tetragonal VPbO3, at T = 300 K
functional: r2SCAN+U
frequency at which the normalised accumulated lattice thermal conductivity reaches 50%: 49 1/cm
frequency at which the normalised accumulated lattice thermal conductivity reaches 90%: 228 1/cm

FeSc3Si3 [C2/m]
functional: r2SCAN meta-GGA
maximum spin moment within an atomic sphere: 1.72 μ_B

Pt4La3Ge2(010) surface [C2/m], 4.3 Å slab
functional: HSE06 hybrid DFT
remark: doubtful: it includes the strain energy of another functional's geometry
γ_surf: 1.1 J/m2

GaBa [R-3m], uniaxially strained by +3% along [11-20]
functional: HSE06 hybrid DFT
E_strained − E_unstrained: 4.835 meV/atom
uniaxial stress (tension positive): 1.539 GPa

NpNiLi2O6 [P1]
functional: r2SCAN+U
mean Li Bader volume: 3.0 Å3
mean Ni Bader volume: 7.8 Å3
mean Np Bader volume: 13.0 Å3
mean O Bader volume: 13.0 Å3

Ga3OsTb [Pm-3m]
functional: r2SCAN meta-GGA
density of states at the Fermi energy: 0.39 per eV per atom

Zn2VO9P2(310) surface [I4cm], O termination above O, O and ZnOP, from the bulk band edges
functional: HSE06 hybrid DFT
surface EA: 3.9 eV

Sc3AuO6 [P-1]
functional: r2SCAN meta-GGA
highest phonon frequency ω_max: 744 1/cm
highest Γ-point LO phonon wavenumber: 744 1/cm
phonon band centre: 363 1/cm
Θ_D from the first moment of the phonon DOS: 695 K
largest phonon DOS gap: 0 1/cm
ZPVE: 67.4 meV/atom

MgK4F5 [I4/m]
functional: r2SCAN meta-GGA
net magnetization: 0.0 Bohr magnetons per atom

monoclinic GaTe(20-1)/rhombohedral RbLuS2(10-14) junction
functional: r2SCAN+rVV10 with HSE06 band edges
E_v(GaTe) - E_v(RbLuS2): 0.18 eV
E_c(GaTe) - E_c(RbLuS2): -1.40 eV

V2NiPd5 [I4/mmm]
functional: DFT (PBEsol)
net magnetization: 0.3 Bohr magnetons per atom

ZnTe [P63mc], native Zn interstitial
functional: r2SCAN+rVV10 with HSE06 band edges
remark: further charges may be stable
free-to-bound emission linewidth at 300 K (electron capture in charge state +1): 0.21 eV

AuY3S6 [P-1], at T = 600 K
functional: r2SCAN meta-GGA
phonon thermal conductivity: 1.9 W m⁻¹ K⁻¹
phonon thermal conductivity of the isotopically pure crystal: 1.9 W m⁻¹ K⁻¹
lattice thermal conductivity including grain-boundary scattering (100 nm grains): 1.4 W m⁻¹ K⁻¹
lattice thermal diffusivity: 1.1 mm²/s
constant-volume heat capacity: 1.75 MJ/(m³ K)
anharmonic linewidth/frequency (heat-capacity-weighted, %): 4.7

W2Ta [Fd-3m]
functional: DFT (PBEsol)
density of electronic states g(E) within roughly 0.2 eV on either side of the Fermi level: 0.920 states/eV per atom
shear modulus (VRH average): 90.36 GPa
modulus of elasticity (Hill average): 244.2 GPa
stiffness matrix element C11: 365.1 GPa
stiffness matrix element C12: 227.2 GPa
stiffness matrix element C44: 108.3 GPa

AgTeO4 [P-1]
functional: r2SCAN meta-GGA
mean Bader charge on silver atoms: 1.08 e
mean Bader charge on tellurium atoms: 3.44 e
mean Bader charge on oxygen atoms: -1.13 e

Ti3SbN [C2/m], 121Sb Mössbauer spectrum
functional: r2SCAN meta-GGA
Sb Mössbauer isomer shift with respect to InSb: 1.02 mm/s
eQV_zz(Sb): -3.67 mm/s
electric field gradient V_zz at Sb: 8.36 ×10²¹ V/m²
η of the EFG at Sb: 0.64

Al8Hf3Sc [R3m]
functional: r2SCAN meta-GGA
electric field gradient V_zz at Sc: -0.11 ×10²¹ V/m²
η of the EFG at Sc: 0.00
Sc quadrupolar coupling magnitude: 0.581 MHz
maximum scandium nuclear quadrupole resonance (NQR) frequency: 0.125 MHz

Mn3F8·12H2O [P-1]
functional: HSE06 hybrid DFT
theoretical smallest direct gap: 2.80 eV

SnNiS [P213]
functional: r2SCAN meta-GGA
450 nm reflectance: 48 %
550 nm reflectance: 47 %
633 nm reflectance: 49 %
650 nm reflectance: 50 %

La2Sc2Sb2P [I4/mmm]
functional: r2SCAN+rVV10
L*: 66
a* value: -1
CIELAB yellow-blue coordinate b*: 0.00
CIELAB chroma C*: 1

TiGa5Y3O14 [P321]
functional: r2SCAN meta-GGA
energy separation between the two highest valence bands: 0.09 eV

Bi2PdHf6 [P-62m]
functional: r2SCAN meta-GGA
electric field gradient V_zz at Pd: 12.2 ×10²¹ V/m²
η of the EFG at Pd: 0.00
Pd quadrupolar coupling magnitude: 194 MHz
maximum palladium nuclear quadrupole resonance (NQR) frequency: 58.3 MHz
electric field gradient V_zz at Bi: -1.27 ×10²¹ V/m²
η of the EFG at Bi: 0.00

Mn5Mo2VB2 [P4/mbm]
functional: r2SCAN meta-GGA
enthalpy of formation: -0.2 eV per atom

Sn3Si2Ge [Imm2]
functional: DFT-LDA
average volume per atom: 26 Å³/atom

Al4BaNa2Si4O16 [Iba2]
functional: r2SCAN meta-GGA
c-axis hole effective mass: 8.4 m₀
a-axis hole mass m_h,a: 8.8 m₀
hole eff. mass (b direction): 23 m₀

Sn3Pd4Ge [Pm]
functional: r2SCAN meta-GGA
palladium 4d occupation number per atom: 9.3
centre of gravity of the occupied Pd 4d states with respect to the Fermi energy: -3.74 eV
tin 5s occupation number per atom: 1.4
centre of gravity of the occupied Sn 5s states with respect to the Fermi energy: -7.67 eV
tin 5p occupation number per atom: 2.5
centre of gravity of the occupied Sn 5p states with respect to the Fermi energy: -3.58 eV

Bi2Se3 [P21/m]
functional: r2SCAN+rVV10
mean Bader charge on bismuth atoms: 1.14 e
mean Bader charge on selenium atoms: -0.76 e

RuLiNaF6 [C2/c]
functional: HSE06 hybrid DFT
theoretical energy gap: 2.5 eV

ReCoB [Pnma]
functional: r2SCAN meta-GGA
electric field gradient V_zz at Re: -11.2 ×10²¹ V/m²
η of the EFG at Re: 0.99
Re quadrupolar coupling magnitude: 524 MHz
maximum rhenium nuclear quadrupole resonance (NQR) frequency: 139 MHz
electric field gradient V_zz at Co: 2.97 ×10²¹ V/m²
η of the EFG at Co: 0.60

CuSrSb2 [P4/nmm]
functional: r2SCAN+rVV10
mean Bader charge on strontium atoms: 1.38 e
mean Bader charge on copper atoms: -0.09 e
mean Bader charge on antimony atoms: -0.64 e

Bi3TmTl4S8 [R-3m]
functional: r2SCAN+rVV10
remark: 4f levels left out
distance to the convex hull: 1 meV/atom
density: 7.37 g/cm3
ΔH_f (incl. SOC): -0.728 eV per atom

Sn3Y [Cmcm]
functional: r2SCAN meta-GGA
enthalpy of formation: -0.5 eV per atom
lab value: Sn3Y (Pm-3m): formation enthalpy -209.2 kJ/mol (calorimetry)